Calculated properties

r²SCAN run on Hf2BiAs [P6_3/mmc, #194] finished: abs(CQ) for Bi = 89.5 MHz, highest nuclear quadrupole resonance frequency of bismuth = 14.9 MHz, zz component of the As electric-field-gradient tensor in its principal axis system = 0.45 ×10²¹ V/m², EFG asymmetry parameter η at the As site = 0.00, abs(CQ) for As = 3.42 MHz, highest nuclear quadrupole resonance frequency of arsenic = 1.71 MHz
r²SCAN run on Y2ZnAl3 [P6_3/mmc, #194] finished: minimum Al–Al interatomic distance = 2.72 Å, nearest-neighbour Zn–Al distance = 2.76 Å, nearest-neighbour Y–Al distance = 3.21 Å
optB88-vdW run on Ni3Sn [P6_3/mmc, #194], under biaxial strain of +1.6% in the (0001) plane finished: D(E) averaged from about 0.2 eV below to about 0.2 eV above EF = 0.666 states/eV per atom, strain energy = 5.552 meV atom⁻¹, ⟨σ∥⟩ (tension positive) = 4.092 GPa
r²SCAN run on Sc2Zn3In3 [P-6m2, #187] finished: wavelength of the reflectance dip = 430 nm, reflectance at the dip minimum = 50 %
r²SCAN run on Gd3NCl6 [P-1, #2] finished: ΔE_hull = 0.0 meV atom⁻¹, cohesive energy Ec = 4.96 eV per atom, density ρ = 4.77 g/cm3
HSE06 with spin–orbit coupling run on MgAuO2 [Cmmm, #65], CB electrons finished: thermopower at 900 K for a doping level of 1e+18 cm⁻³ = 150 μV K⁻¹, thermopower at 900 K for a doping level of 1e+19 cm⁻³ = 128 μV K⁻¹, thermopower at 900 K for a doping level of 1e+20 cm⁻³ = -170 μV K⁻¹, thermopower at 900 K for a doping level of 1e+21 cm⁻³ = -216 μV K⁻¹
N12-SX run on VSi4C5 [P3m1, #156] finished: net magnetization = 0.09 μ_B/atom
r²SCAN+rVV10 with HSE06 band edges run on Te2SO7 [Pmn21], C on O's site, site 4b at 0.24 0.91 0.87 (remark: further charges may be stable) finished: transition level (+2/+4) above Ev = 1.57 eV, transition level (+2/+4) below Ec = 3.39 eV, transition level (0/+2) above Ev = 1.85 eV, transition level (0/+2) below Ec = 3.10 eV
HSE06 with spin–orbit coupling run on Ba3MgSi2O8 [P-3, #147], CB electrons finished: thermopower at 300 K for a doping level of 1e+18 cm⁻³ = -570 μV K⁻¹, thermopower at 300 K for a doping level of 1e+19 cm⁻³ = -374 μV K⁻¹, thermopower at 300 K for a doping level of 1e+20 cm⁻³ = -193 μV K⁻¹, thermopower at 300 K for a doping level of 1e+21 cm⁻³ = -60 μV K⁻¹
r²SCAN with HSE06 band edges run on Ca3AlN3 [P21/c], Al on N's site, site 4e at 0.34 0.07 0.68 finished: photoluminescence linewidth at 300 K for recombination of a conduction-band electron with the defect in charge state +4 = 0.49 eV
HSE06 with spin–orbit coupling run on Sr2Ca2As2O [I4/mmm, #139] finished: relaxation-time-normalized electrical conductivity of the undoped crystal parallel to the a axis at 900 K = 0.00026 ×10¹⁸ per Ω m s, σc/τ (undoped, 900 K) = 4.9e-05 ×10¹⁸ per Ω m s
HSE06 with spin–orbit coupling run on Si0.4375Ge0.5Sn0.0625/Ge heterojunction grown on Ge(001) finished: Ec(Ge) - Ec(Si0.4375Ge0.5Sn0.0625) = 0.173 eV, Ev(Si0.4375Ge0.5Sn0.0625) - Ev(Ge) = -0.229 eV, calculated bandgap of Si0.4375Ge0.5Sn0.0625 = 0.772 eV, calculated bandgap of Ge = 0.716 eV
r²SCAN run on Am2Ge2O7 [Fd-3m, #227], calculated at 300 K finished: κL = 8.0 W/(m·K), lattice thermal conductivity without isotope scattering = 8.0 W/(m·K), κ_lat (grain size 100 nm) = 4.8 W/(m·K), lattice thermal diffusivity αL = 2.9 mm²/s, isochoric volumetric heat capacity = 2.75 MJ/(m³ K), Cv-weighted anharmonic phonon linewidth as % of frequency = 1.9
r²SCAN run on SrSbO2F [P2_1/m, #11], calculated at 300 K finished: κL = 2.5 W/(m·K), lattice thermal conductivity without isotope scattering = 2.5 W/(m·K), κ_lat (grain size 100 nm) = 1.9 W/(m·K), lattice thermal diffusivity αL = 1.3 mm²/s, isochoric volumetric heat capacity = 1.86 MJ/(m³ K), Cv-weighted anharmonic phonon linewidth as % of frequency = 5.2
HSE run on MgZnS2 [Pmc2_1, #26] finished: calculated largest gap near EF = 3.906 eV, calculated electronic gap between occupied and empty levels = 3.906 eV
HSE run on Y12In3Al [P4/mmm, #123], Va_{Y}⁰ center (site 1 of 5), 32-atom cell, μi = μi(pure element) (remark: doubtful: it includes the strain energy of another functional's geometry) finished: E_f = 1.02 eV
r²SCAN+rVV10 run on a-Te-Ge-Se (44 at.% Ge and 11 at.% Se, balance Te) (remark: a learned potential made the glass; its conductivities tend to be high) finished: glass-limit thermal conductivity at 300 K from Cahill's formula = 0.29 W/(m·K), Cahill–Pohl κ_min(T → ∞) = 0.30 W/(m·K), longitudinal sound velocity vl = 2.49 km/s, transverse speed of sound = 1.38 km/s
r²SCAN run on BaZn(CO3)2 [R-3, #148] finished: hole effective mass in the ab plane = 7.6 mₑ, m*h,∥c = 16 mₑ
LAK run on Hf4GaS8 [F-43m, #216] (remark: doubtful: it includes the strain energy of another functional's geometry) finished: E_form = -1.61 eV per atom
r²SCAN run on Hf2Ni2Sn [Cmmm, #65] finished: zz component of the Hf electric-field-gradient tensor in its principal axis system = -11.5 ×10²¹ V/m², EFG asymmetry parameter η at the Hf site = 0.62, abs(CQ) for Hf = 939 MHz, highest nuclear quadrupole resonance frequency of hafnium = 193 MHz, zz component of the Ni electric-field-gradient tensor in its principal axis system = 7.17 ×10²¹ V/m², EFG asymmetry parameter η at the Ni site = 0.51
r²SCAN+rVV10 run on a-Se-Te-Ge (34 at.% Te and 30 at.% Ge, balance Se) (remark: a learned potential made the glass; this method failed its lab check; its conductivities tend to be low) finished: Allen–Feldman (AF) thermal conductivity at T = 300 K = 0.131 W/(m·K), thermal diffusivity D at T = 300 K = 0.107 mm²/s
r²SCAN+U run on layered LiCoO2 [R-3m], at 300 K finished: lattice contribution to the thermal conductivity parallel to a = 41 W/(m·K), lattice contribution to the b-axis thermal conductivity = 41 W/(m·K), κL along c = 8.3 W/(m·K) [measured: thermal conductivity = 4 W/(m K) (polycrystal, 280 K, steady-state)]
r²SCAN run on Dy3NiGaSe7 [P6_3, #173], calculated at 300 K finished: median mean free path (MFP) of heat-conducting phonons = 23 nm, median velocity of the phonons responsible for heat conduction = 1.9 km/s, median lifetime of heat-carrying phonons = 12 ps
r²SCAN run on FeCoSb4 [P2/m, #10] finished: net magnetization = 0.02 μ_B/atom